Crystal; Symmetry; System; Functional; Static dielectric constant; experiment
CdZn2S3; Cc; -; r2SCAN; 8.9; -
chalcopyrite-type CuN2P; -; (110) biaxial strain, ε = -2.4%; PBEsol; 10.9; -
monoclinic LiNb2O8Ta; Cm; -; r2SCAN; 27.1; -
tetragonal AlGaMnSe4; I-4; -; r2SCAN+rVV10 and HSE06; 8.3; -
rock-salt OSr; -; uniaxial strain ∥ [111]: -2.4%; LDA; 17.8; unstrained OSr (Fm-3m): static permittivity = 13.3 (273 K, dielectric measurement at 2 MHz)
monoclinic GeLi2MgS2Se2; C2; -; r2SCAN; 7.0; -
wurtzite MgTe; -; ε = -3% along [11-20], all other strain components zero; r2SCAN; 7.1; unstrained MgTe (β, wurtzite, P63mc): static permittivity = 6.1
Ba3Ga2O6; I4/mmm; -; r2SCAN; 18.3; -
tetragonal CdN2Si; I-42d; (001) biaxial strain, ε = -1.2%; LDA; 10.5; -
TbAl3(BO3)4; R32; -; r2SCAN; 10.4; -
chalcopyrite In0.5Al0.5As; -; -; r2SCAN and r2SCAN+rVV10; 12.3; -
Rb2HOBr; P21/m; -; r2SCAN+D3(BJ)-ATM; 5.6; -